Task: estimate the r²SCAN+rVV10 result for MgPtS2 (C2/m).
Answer: density 6.44 g/cm³, decomposition energy (negative if stable) 185 meV atom⁻¹ and cohesive energy E_c 4.45 eV atom⁻¹

Q: What does r²SCAN+rVV10, from the optical spectrum give for BaMg4Pt (Cmcm)?
A: The intraband plasma energy ħω_p is 3.69 eV.

Task: estimate the PBE0@PBE result for SiC3 (R3m) (+0.75% biaxial strain in the (0001) plane).
Answer: theoretical energy band gap 3.12 eV

Task: estimate the MACE-MPA-0 (machine-learned potential) result for RuMo3N4 (P-6m2).
Answer: volume per atom 9.9 Å³ per atom

Task: estimate the r²SCAN+rVV10 result for HfHCl (R-3m).
Answer: density 7.88 g/cm³, decomposition energy (negative if stable) -9 meV atom⁻¹, cohesive energy E_c 4.68 eV atom⁻¹ and N(E_F) 0.08 per eV per atom

Task: estimate the DFT (r2SCAN) result for UPtAs (P3m1).
Answer: energy released on reaction with ice 1.80 eV per molecule

When NbSi2 (P6222) is measured, the volume is 14.60 Å³/atom (diffraction).
Q: What does SevenNet-l3i5 (machine-learned potential) give for C11b NbSi2?
A: The volume per atom is 14.6 Å³ per atom.

Task: estimate the MS2 result for rock-salt MgS.
Answer: directionally averaged hole effective mass (harmonic mean) 0.533 mₑ

Task: estimate the PBE+D3 result for the (001) orthorhombic perovskite SrSnO3 surface (Pnma) (thickness t = 11.6 Å).
Answer: surface electron affinity 4.95 eV

Task: estimate the DFT (r2SCAN) result for Hf2CS MAX phase.
Answer: lowest principal value of ρ_e-ph at room temperature from the r2SCAN functional 12.09 μΩ cm, r2SCAN electrical resistivity anisotropy ratio (max/min) 2.01, phonon contribution to the resistivity at 77 K (Ziman formula, r2SCAN meta-GGA) 1.70 μΩ cm, phonon-limited temperature coefficient of resistivity α (r2SCAN, 300 K) 0.419 % per K, τ_Drude (300 K, r2SCAN) 29.0 fs and unscreened plasma frequency ω_p from the r²SCAN functional 3.41 eV

Q: What does PET-OMat-S (machine-learned potential) give for a sheet of InTe (-2% biaxial strain in its plane)?
A: The lowest zone-centre optic mode frequency (negative when imaginary) is 27.62 1/cm.

Q: What does hybrid DFT (HSE06) give for RbInH2 (Cmcm)?
A: The theoretical energy band gap is 1.49 eV.

Q: What does DFT (r2SCAN) give for Li2CdSe2 (R3m)?
A: The electronic contribution to the dielectric constant from r2SCAN is 4.90.

Q: What does r²SCAN+rVV10 give for BaY2Se4 (Pnma)?
A: The E_f is -2.32 eV atom⁻¹.

Q: What does DFT (r2SCAN) give for CaOs2 (P63/mmc)?
A: The E_f is 0.07 eV atom⁻¹.

Q: What does r²SCAN+rVV10 give for Bi (I41/acd)?
A: The magnetic moment is 0.00 μ_B/atom.

Task: estimate the PET-OMat-S (machine-learned potential) result for HfNiGe (F-43m).
Answer: G_VRH 84.47 GPa, Hill-averaged Young's modulus 211.4 GPa, second-order elastic constant C11 252.1 GPa, second-order elastic constant C12 86.60 GPa, second-order elastic constant C44 85.65 GPa and Hill-averaged Poisson ratio 0.251

Task: estimate the DFT-PBEsol result for AlB2P2As (I-4m2) (remark: doubtful).
Answer: conduction-band effective mass 0.38 mₑ

Q: What does hybrid DFT (HSE06) give for BaSrYSbO6 (F-43m)?
A: The theoretical minimum direct band gap is 5.71 eV.

Q: What does DFT-PBEsol give for CaPbS2 (P4/mmm)?
A: The Θ_D (elastic) is 289.4 K.

Task: estimate the DFT-PBEsol result for WTaCSi (P3m1).
Answer: Θ_D (elastic) 430.0 K

Q: What does DFT (r2SCAN) give for PtIrO4 (Cmmm) (remark: the magnetic order is undecided)?
A: The magnetic moment is 0.00 μ_B/atom.

Q: What does DFT (r2SCAN) give for CsCoO2 (Cmcm)?
A: The density is 4.20 g/cm³, the decomposition energy (negative if stable) is 21 meV atom⁻¹ and the cohesive energy E_c is 4.21 eV atom⁻¹.

Task: estimate the DFT-PBE result for Co3H2 (I4/mmm).
Answer: largest local moment 1.89 μB, saturation magnetization 0.00 T, Fermi-level spin polarization magnitude 0.0 % and ferromagnetic stabilization energy relative to the lowest competing magnetic order -2 meV per magnetic atom